Task: estimate the rVV10 result for VTe2 (vanadium ditelluride) (P6_3mc).
Answer: magnetic moment 0.39 μB per atom

Task: estimate the RPBE result for an Ir2Pt(0001) slab (P-3m1) (slab: large).
Answer: ΔE_H (RPBE) -0.20 eV, *OOH adsorption energy ΔE from RPBE 4.17 eV and DFT-RPBE adsorption energy of atomic hydrogen minus that of OOH -4.37 eV

Task: estimate the r²SCAN result for Pd6GaAl (Cmmm).
Answer: Pd 4d PDOS at EF (states/eV/Pd atom) 0.35, Ga 4s PDOS at EF (states/eV/Ga atom) 0.13, Ga 4p PDOS at EF (states/eV/Ga atom) 0.16 and Al 3p PDOS at EF (states/eV/Al atom) 0.16

Q: What does r2SCAN with spin–orbit coupling give for In4GeS3 (I4/mmm) (remark: The undoped crystal's own electrons and holes change the coefficient by 10 μV/K or more up to 10²¹ per cm³ at 300 K, up to 10²¹ at 600 K and up to 10²¹ at 900 K, and the second set's often at heavier doping and lower temperature too. Those values, of which some even have their sign reversed, hang on the overlap, and on giving electrons and holes the same relaxation time. r2SCAN can close a real gap. HSE06 gives these bands no gap)?
A: The Seebeck coefficient Sa of the undoped material at 300 K is -1 μV/K, the Seebeck coefficient Sa of the undoped material at 600 K is -2 μV/K, the Seebeck coefficient Sa of the undoped material at 900 K is -4 μV/K, the intrinsic Scc(300 K) is -7 μV/K, the intrinsic Scc(600 K) is -15 μV/K and the intrinsic Scc(900 K) is -22 μV/K.

Q: What does HSE06 give for AlSiTe (R-3m) (+1.5% shear strain between [1-100] and [0001])?
A: The computed band-gap energy is 1.46 eV.

Task: estimate the r²SCAN result for WZ aluminum arsenide.
Answer: volume per atom 22.9 Å^3/atom
As measured, AlAs (F-43m) has a volume of 22.67 Å³/atom (diffraction).

Q: What does r2SCAN+rVV10 give for Ir(001) on Sr-ended SrZrO3(101) (orthorhombic perovskite structure) (remark: this method failed a lab check: a work of adhesion's change between two substrates)?
A: The reversible work per unit area to separate the interface into two free surfaces is 1.48 J/m², the adhesion energy Wad (capped at twice the metal's surface energy) is 1.48 J/m² and the angle of contact is 126 degrees.

Task: estimate the r2SCAN+rVV10 result for a random mixed crystal of V1.5Mn0.5O5 (Pmmn).
Answer: mean magnitude of ms(Mn) inside atomic spheres 1.48 Bohr magnetons

Task: estimate the r2SCAN+D3(BJ) result for ScZr2AgCu2Al3 (Amm2).
Answer: volume per atom 17.0 Å^3/atom

Q: What does M06 give for SiGe7 (P-4m2)?
A: The computed smallest direct gap is 1.205 eV.

Task: estimate the HSE06 with spin–orbit coupling result for Ge2As2Se5 (P-3m1).
Answer: S (undoped, τ ∝ 1/DOS, 600 K) -106 μV/K and S (undoped, τ ∝ 1/DOS, 900 K) -117 μV/K

Task: estimate the LC-ωPBE result for Co substituting for B in SrB2PtO6 (R-3) (1 in 8).
Answer: computed largest energy gap near the Fermi level 8.555 eV, computed energy of the lowest unoccupied state relative to the highest occupied state 8.555 eV, total spin moment ms of the cell 4 Bohr magnetons and largest local spin magnetic moment μ_spin 2.975 Bohr magnetons

Q: What does r²SCAN give for Rb2ThSi3O9 (P6_3/m)?
A: The elastic tensor component C11 is 92.9 GPa, the elastic tensor component C12 is 27.1 GPa, the elastic tensor component C13 is 37.7 GPa, the elastic tensor component C33 is 108 GPa and the elastic tensor component C44 is 27.6 GPa.

Q: What does r2SCAN+rVV10 with HSE06 band edges give for N on Se's site in CuGaTeSe (Cc) (in the growth that favours it most)?
A: The ΔHf (EF = E_VBM + Eg/2) is 1.70 eV.

Task: estimate the r²SCAN result for Hf2ZrV9 (R-3m).
Answer: bare plasma frequency ωpl 2.16 eV, Fermi-surface rms average of vF 1.61 ×10⁵ m/s, product of resistivity and mean free path 19.1 ×10⁻¹⁶ Ω m², ħω_p,min 1.63 eV, plasma frequency along the direction where it is highest 2.38 eV and ρλ product along the best axis 16.2 ×10⁻¹⁶ Ω m²

Task: estimate the r²SCAN result for BaTa2O6 (barium metatantalate) (C2/m).
Answer: ⟨d⟩ from the Ba site to its 6 NNs 2.671 Å

Task: estimate the HSE06 result for HgZn7Te8 (F-43m).
Answer: mass density 5.86 g/cm3 and decomposition energy ΔEd (compound minus competing phases) 8 meV per atom

Task: estimate the r²SCAN result for Ti2Ni2Sn (P4_2/mnm).
Answer: magnetic moment 0.00 μB per atom

Q: What does r2SCAN+rVV10 give for (C12H10O4N2)Cl2 (C2)?
A: The bulk modulus B is 19 GPa.

Q: What does r2SCAN+rVV10 and r2SCAN give for Ba2LaInS5 (Cmc2_1)?
A: The electron Fröhlich parameter αe is 1.47, the electron polaron binding energy Ep is 45 meV, the electron polaron effective mass is 0.43 m_e, the Fröhlich coupling constant α for holes is 2.79, the hole polaron binding energy is 88 meV and the average ħω_LO is 30 meV.

Task: estimate the vdW-DF3-opt2 result for Al2Si2O7 (C2/m).
Answer: electron effective mass 0.42 m_e

Task: estimate the r2SCAN+U result for KMnPaO5 (C2/c).
Answer: computed band-gap energy 0.74 eV

Task: estimate the HSE06 result for a B-tantalum pentoxide(001) slab (C2/c) (8.0 Å film).
Answer: computed band-gap energy 4.52 eV
In the lab, bulk Ta2O5 (phase not stated) shows a band gap of 3.9 eV.

Task: estimate the r2SCAN with HSE06 band edges result for the point defect V_Cr in scheelite-type strontium chromate (in the growth that favours it most).
Answer: ΔHf (EF = E_VBM + Eg/2) 3.94 eV

Task: estimate the r2SCAN+rVV10 with HSE06 band edges result for the point defect In_Al in CuAu-I InAlAs2 (in the growth that favours it most).
Answer: ΔHf (EF = E_VBM + Eg/2) -0.01 eV

Task: estimate the r²SCAN result for Y8Pd2Au (C2/m).
Answer: DOS(EF) (with SOC) 0.97 per eV per atom

Task: estimate the r²SCAN result for zeta′-Au5Sn (+3% biaxial strain in the (0001) plane) (remark: doubtful: the k-mesh, or the interpolation on it, may be too coarse).
Answer: DOS near EF (about ±0.2 eV) 0.321 states/eV per atom and strain-induced change in total energy 12.56 meV per atom

Q: What does r²SCAN give for PdGe2 (Cmce)?
A: The reflectance at a wavelength of 450 nm is 63 %, the reflectance at a wavelength of 550 nm is 60 %, the reflectance at a wavelength of 633 nm is 60 % and the reflectance at a wavelength of 650 nm is 60 %.

Q: What does HSE06 give for inverse Heusler Fe2RuGe?
A: The computed band-gap energy is 0.00 eV.

Task: estimate the r²SCAN result for La2Ni2Au (Cmmm).
Answer: magnetic moment 0.00 μB per atom

Task: estimate the r²SCAN result for ZnInPSe (R3m).
Answer: κph,a (300 K, r2SCAN BTE) 15.50 W/(m·K), r2SCAN lattice thermal conductivity κL in the b direction at 300 K from the phonon Boltzmann equation 15.50 W/(m·K), lattice thermal conductivity κL in the c direction at 300 K from the phonon BTE with the r2SCAN functional 13.44 W/(m·K), cutoff MFP giving half of the total lattice thermal conductivity at 300 K by the BTE with the r2SCAN meta-GGA 106.9 nm, mean κ_lat at 300 K with no phonon–isotope scattering (r2SCAN phonon BTE) 15.41 W/(m·K) and four-phonon scattering rate of heat-carrying phonons normalized to their total rate at 300 K (Boltzmann equation, r2SCAN functional) 16.5 %

Q: What does vdW-DF give for Cd2ZnS2Se (Imm2)?
A: The formation enthalpy is -0.82 eV/atom.